First-principles data

At the r2SCAN+rVV10 shifted to the HSE06 gap level, C$_{18}$H$_{16}$Ge (space group C2/c, No. 15) shows a refractive index extrapolated to infinite wavelength of 1.81, a clamped-ion dielectric permittivity ε(∞) of 3.29, a real refractive index (589 nm) of 1.88, an optical birefringence (λ → ∞) of 0.156, a Δn(589 nm) of 0.185 and an Abbe number V$_d$ of 17.
At the DFT (r2SCAN) level, Eu$_2$ClF$_3$ (space group P$\bar{4}$m2, No. 115) shows a density of states effective mass for electrons of 0.31 m_e, a CB effective density of states at room temperature of 4.4e+18 per cm³, an energy separation to the next conduction band of the same spin of 0.58 eV, a spin splitting between the conduction band edges of 0.47 eV, a hole DOS mass m$_{dh}$ of 41 m_e and an effective density of states in the valence band at room temperature of 6.6e+21 per cm³.
At the DFT (r2SCAN) level, LaY$_3$Ni$_8$ (space group R3m, No. 160) shows a Re(ε) at 633 nm of -0.90 and an optical dielectric constant (imaginary part, 633 nm) of 26.
At the r2SCAN+rVV10 level, Pt$_5$Se$_4$ (001) on a Ca$_4$As$_2$O (001) substrate (remark: this method failed a lab check: work of separation) shows a work of separation (WoS) of 1.25 J/m2.
At the r2SCAN with HSE06 band edges level, the point defect Si$_\text{V}$ in tetragonal zircon BiVO$_4$ (space group I4$_1$/amd, No. 141) (growth conditions most conducive to defect formation) (remark: further charges may be stable) shows an energy of formation for net charge +1 with the electron chemical potential at the VBM of 2.36 eV, an energy of formation for net charge 0 with the electron chemical potential at the VBM of 1.75 eV and an energy of formation for net charge -1 with the electron chemical potential at the VBM of 2.13 eV.
At the r2SCAN+U level, RbMnHP$_3$O$_{10}$ (space group C2, No. 5) shows an atomic volume of 14.0 Å^3/atom.
At the DFT (r2SCAN) level, CaCuGe$_3$ (space group C2/m, No. 12) shows a CIELAB lightness L* of 81, a CIELAB a* of 0.00, a CIELAB yellow-blue coordinate b* of 3 and a C* of 3.
According to r2SCAN+rVV10, C$_6$H$_3$Cl$_2$OTl (space group P2$_1$/c, No. 14) has an effective mass of holes at 3° to the a-axis of 3.5 m_e, a hole effective mass at 3° from the c* axis of 25 m_e and a hole effective mass along the b axis of 34 m_e.
At the DFT (LDA) level, LaScGa$_2$ (space group P4/mmm, No. 123) shows a lowest q = 0 optical phonon frequency ν$_{opt}$ (minus sign if imaginary) of 89.97 cm⁻¹.
According to DFT (r2SCAN), Mg$_{11}$Ag$_4$Zn$_9$ (space group Cmmm, No. 65) has a ⟨q$_{Bader}$⟩(Mg) of 1.54 e, a ⟨q$_{Bader}$⟩(Ag) of -1.32 e and a ⟨q$_{Bader}$⟩(Zn) of -1.30 e.
According to hybrid DFT (HSE06), the point defect V$_\text{Ge}$ in Mg$_2$Ge$_3$O$_8$ (space group C2/m, No. 12) (2a site at (0, 0, 0)) has a (4−/3−) defect level above the top of the valence band of 3.17 eV and a (4−/3−) defect level below the bottom of the conduction band of 2.14 eV.
At the DFT (r2SCAN) level, Au$_3$Al$_2$ (space group Pnma, No. 62) shows an Im ε$_{inter}$ at ħω = 3 eV of 11 and an Im ε$_{inter}$ at ħω = 5 eV of 4.8.
At the DFT (r2SCAN) level, Pt6AgIn8 (space group R-3) shows a Pt-5d N(E$_F$) per eV per Pt atom of 0.20, an Ag-4d N(E$_F$) per eV per Ag atom of 0.075, an In-5s N(E$_F$) per eV per In atom of 0.062 and an In-5p N(E$_F$) per eV per In atom of 0.27.
According to DFT (PBEsol), Ta$_2$GaC MAX phase (space group P6$_3$/mmc, No. 194) (+1.2% axial strain in the [1$\bar{1}$00] direction) has a lowest q = 0 optical phonon frequency ν$_{opt}$ (minus sign if imaginary) of 63.29 cm⁻¹.
According to DFT (r2SCAN), GdLuCu2O2Te2 (space group P4mm) has a V$_{zz}$(O) of -0.83 ×10²¹ V/m², an asymmetry parameter of the electric field gradient at O of 0.33, an unsigned quadrupole coupling constant (QCC) of O of 0.512 MHz and a highest-frequency O NQR line of 0.151 MHz.
According to DFT (r2SCAN), Y$_2$Ir$_4$CuP$_3$ (space group P$\bar{4}$m2, No. 115) has an average Bader volume of Y of 14.0 Å³, an average Bader volume of Ir of 19.4 Å³, an average Bader volume of Cu of 11.4 Å³ and an average Bader volume of P of 14.4 Å³.
According to hybrid DFT (HSE06), AlCo$_7$Si$_8$ (space group P1, No. 1) (far configuration) (remark: doubtful: it includes the strain energy of another functional's geometry) has a pair interaction energy (negative = attractive) of 0.275 eV.
At the r2SCAN+rVV10 level, C$_{17}$H$_{19}$NO$_2$ (space group Cc, No. 9) shows a ⟨q$_{Bader}$⟩(C) of 0.12 e, a ⟨q$_{Bader}$⟩(H) of 0.08 e, a ⟨q$_{Bader}$⟩(O) of -1.17 e and a ⟨q$_{Bader}$⟩(N) of -1.08 e.
At the DFT (r2SCAN) level, Pd$_4$Pt$_4$Au (space group I4/mmm, No. 139) shows a V$_{zz}$(Pd) of -2.09 ×10²¹ V/m², an asymmetry parameter of the electric field gradient at Pd of 0.78, an unsigned quadrupole coupling constant (QCC) of Pd of 33.4 MHz and a highest-frequency Pd NQR line of 9.16 MHz.
According to optB86b-vdW, PrLuSe3 (space group Cmcm) has a cell length a of 4.022 angstrom, a lattice parameter b of 13.012 angstrom and a cell parameter along the c axis of 9.939 angstrom. Experiment gives it a = 4.005, b = 12.996, c = 9.865 Å (single crystal, 193 K, single-crystal X-ray diffraction, on the paper's own axes).
According to hybrid DFT (HSE06), RbPdInF$_6$ (space group C2, No. 5) has a calculated smallest direct band-gap energy E$_g$,dir of 3.63 eV and a calculated band gap in the presence of spin-orbit coupling of 3.56 eV.
According to hybrid DFT (HSE06), CsTiSeS2 (space group P-1) has a calculated band gap E$_g$ of 1.73 eV.
According to DFT (r2SCAN), the (010) Y$_3$ZrN$_4$ surface (space group Cmmm, No. 65) has a surface energy per unit area of 1.25 J/m2.
According to r2SCAN+rVV10, C$_6$H$_{15}$ClN$_2$S (space group P$\bar{1}$, No. 2) has an elastic tensor component C$_{45}$ of 0.3 GPa, an elastic tensor component C$_{46}$ of 0.3 GPa and an elastic tensor component C$_{56}$ of 0.2 GPa.